DFT results

r2SCAN with HSE06 band edges gives Ce_Hf in CeHf3O8 [#2] (Wyckoff position 2i (0.22, 0.71, 0.48)) (remark: further charges may be stable) a no. of unpaired electrons for defect charge +3 of 1, a no. of unpaired electrons for defect charge +1 of 1 and a no. of unpaired electrons for defect charge 0 of 0.00. r2SCAN+rVV10 predicts that a film of monoclinic Nb2O5(100) on orthorhombic LaGaO3(110) has a work per unit area to separate the interface into two free surfaces of 1.55 J m-2, a minimum atom–atom distance between film and substrate of 2.12 Å and an interfacial dipole energy of 2.18 eV. r2SCAN+rVV10 gives Cs2SrEuSb2 [P-4m2] a principal EFG component V_zz at the Sb site of 4.08 ×10²¹ V/m², an EFG asymmetry (Sb) of 0.15, a Sb quadrupolar coupling magnitude of 53.6 MHz and a position of the highest-frequency peak in the antimony NQR spectrum of 16.0 MHz. HSE06 + spin-orbit coupling gives hole transport in double perovskite Sr2AlNbO6 a Seebeck coefficient at 300 K and a carrier concentration of 1e+18 cm⁻³ of 705 μV K⁻¹, a Seebeck coefficient at 300 K and a carrier concentration of 1e+19 cm⁻³ of 507 μV K⁻¹, a Seebeck coefficient at 300 K and a carrier concentration of 1e+20 cm⁻³ of 313 μV K⁻¹ and a Seebeck coefficient at 300 K and a carrier concentration of 1e+21 cm⁻³ of 141 μV K⁻¹. r²SCAN gives BeZnSn2As4 [I-4] (at 600 K) a lattice component of thermal conductivity (κ_l) of 8.2 W/m-K, a monoisotopic lattice thermal conductivity of 8.4 W/m-K, a κ_L at 100 nm grain size of 4.2 W/m-K, a thermal diffusivity of the lattice of 4.8 mm²/s, a heat capacity at constant volume (C_v) of 1.70 MJ/(m³ K) and a heat-capacity-weighted anharmonic phonon linewidth as a percentage of frequency of 1.4. r2SCAN+rVV10 gives Sn5Te4Se [#139] a wavelength of the dip in reflectivity of 480 nm and a reflectance R(λ_dip) of 68 %. HSE gives Ba_Hf in a-Hf33.33O66.67 (remark: this method failed its lab check; a learned potential made the glass) a site-to-site spread (1σ) of the (0/-1) transition level above the valence band maximum of 0.43 eV, a site-to-site spread (1σ) of the (-1/-2) transition level above the valence band maximum of 0.33 eV and a site-to-site spread (1σ) of the (0/-2) transition level above the valence band maximum of 0.20 eV. r²SCAN gives SnGe2SeTe2 [#164] (+1% (11-20) biaxial strain) a calculated VBM–CBM gap of 0.00 eV. r²SCAN gives NbMn4Pt15 [#123] an average volume per atom of 15.1 Å3/atom. r2SCAN+rVV10 predicts that Ca2Br3Cl [C2/m] has a calculated smallest valence-to-conduction band separation at the same k-point of 5.20 eV. r²SCAN gives Ca2CdP2 [#36] (remark: signs depend on the cell's orientation) a r33^ion of 0.77 pm/V, a r23^ion of 0.38 pm/V, a r51^ion of -0.35 pm/V, a r13^ion of 0.74 pm/V and a r42^ion of -0.42 pm/V. r²SCAN predicts that CuTa2O6 [#71] has a ΔE to next VB (same spin) of 0.00 eV. r2SCAN+rVV10 shifted to the HSE06 gap gives Bi2AlSe4Br [#12] a calculated offset of the absorption onset above the band gap of 0.33 eV, a threshold energy for direct absorption of 10 per micrometer of 2.70 eV, an absorption coefficient at 589 nm from direct transitions of 0.49 per μm and a photovoltaic efficiency limit of a 0.5 μm film from direct optical transitions of 16.6 %. r²SCAN gives Eu2OsH6 [#225] a ΔE to next VB (same spin) of 0.00 eV and an energy separation between the spin-up and spin-down valence-band maxima of 2.38 eV. HSEsol gives Cs5P5Se12 [#81] a calculated smallest valence-to-conduction band separation at the same k-point of 2.47 eV. When it is measured, the optical gap is 2.17 eV (approximate, absorption edge). r2SCAN+U predicts that LiIn2TiCl6 [P-1] has a m_e* (DOS) of 4.9 m0, a CB effective density of states at 300 K of 2.8e+20 cm⁻³, an E(next same-spin CB) − E(lowest CB) of 0.02 eV, an effective mass of a hole (m*_h) of 4.5 m0, a m*_DOS,h of 4.6 m0 and a N_v at 300 K of 2.5e+20 cm⁻³. r²SCAN gives AgCrSnSe3 [#63] a number of electrons in occupied 5p states per Sn atom of 2.0, a number of electrons in occupied 4p states per Se atom of 4.6 and a Se 4p-band center vs. VBM (occupied states) of -2.88 eV. r²SCAN gives the (0001) surface of C14 WBe2 [P63/mmc] a specific surface energy of 3.17 J m-2. r²SCAN predicts that Y8SiSe4S3 [#166] has a bare Drude plasma energy of 3.74 eV, a smallest principal value of unscreened ħω_p of 3.08 eV, a lowest plasmon energy of 17.11 eV, a LSPR quality factor −ε′/ε″ (λ = 633 nm) of 0.44, a solar absorptivity of the opaque material of 46 % and a visible transmittance T_vis at a film thickness of 10 nm of 65 %. r²SCAN predicts that Ga3AlN3P [#160] has a cell parameter a of 6.660 Å, a c-axis lattice parameter of 8.223 Å, a density ρ of 4.875 g/cm^3 and a mean nearest-neighbor separation of 1.998 Å. r²SCAN predicts that Ni2Ga3 on AlN(000-1) has an interfacial energy per unit area (γ_int) of 2.31 J m-2. HSE predicts that GeS2 [#14] has a calculated E_g (monolayer) of 3.73 eV. r²SCAN gives Na3Sc2NpS6 [#12] an effective mass of holes at 3° to the a-axis of 3.2 m0, a m_h at 3° to the (001) plane normal of 25 m0 and a hole eff. mass (b direction) of 33 m0. r2SCAN+rVV10 with HSE06 band edges predicts that a film of hexagonal CaP(10-10) on cubic K2PtCl6(110) has a valence-band offset (CaP minus K2PtCl6) of 2.64 eV and a conduction-band offset (CaP minus K2PtCl6) of 0.74 eV. HSE predicts that Sr2CrWO6 [#139] has a maximum absolute site-projected moment within Cr spheres of 2.36 μ_B and a maximum absolute site-projected moment within W spheres of 0.40 μ_B. As measured, Sr2CrWO6 (Fm-3m) has an ordered moment of -0.33 μB (powder, for W, XMCD sum rules). r²SCAN gives Ta3V3C [#227] a modulus of rigidity (G) of 100 GPa, an E of 262 GPa, a Poisson's ratio (μ) of 0.31, a density ρ of 11.8 g/cm^3, a hydrostatic bulk modulus of 230 GPa and an A_U of 0.05. PET-OMat-S (machine-learned potential) predicts that AuCoS2 [#13] has an incompressibility of 107 GPa. r2SCAN+rVV10 gives CsTl2Br2Cl [#139] a principal EFG component V_zz at the Br site of -2.91 ×10²¹ V/m², an EFG asymmetry (Br) of 0.00, a Br quadrupolar coupling magnitude of 21.7 MHz, a position of the highest-frequency peak in the bromine NQR spectrum of 10.9 MHz, a principal EFG component V_zz at the Cl site of 3.14 ×10²¹ V/m² and an EFG asymmetry (Cl) of 0.00. r2SCAN+rVV10 and r2SCAN predicts that Sr3AlAs3 [#64] has a Froehlich coupling parameter of the electron polaron of 1.17, a polaronic binding energy of a conduction electron of 28 meV, an electron polaron mass of 0.67 m0, a Frohlich coupling strength for holes of 1.48, an E_b (hole polaron) of 36 meV and an effective mass of the hole polaron of 1.1 m0. r²SCAN predicts that Sc3CoAs2 [#62] has a net spin moment of 0.00 μ_B/atom. r²SCAN gives a (001)-oriented surface of Co5Ga6 [#71] (Co termination above CoGa2) a mean tensile surface stress (τ_11 + τ_22)/2 of 2.5 N/m. Boltzmann equation in r2SCAN+rVV10 gives Sr3GaP3 [Cmce] a Wigner coherence term as a fraction of the total lattice thermal conductivity at 300 K (r2SCAN, Boltzmann transport) of 8.78 %, a max-to-min anisotropy ratio of the phonon thermal conductivity at 300 K from r²SCAN BTE calculations of 1.23, a minimum principal component of κ_ph(300 K) from the BTE at the r²SCAN level of 2.29 W/m-K, a mean relative spectral width of the phonon modes at 300 K from Boltzmann transport theory at the r²SCAN level of 2.10 % and an isotropically averaged lattice contribution to the thermal conductivity at 300 K (vdW-corrected r2SCAN) of 2.56 W/m-K.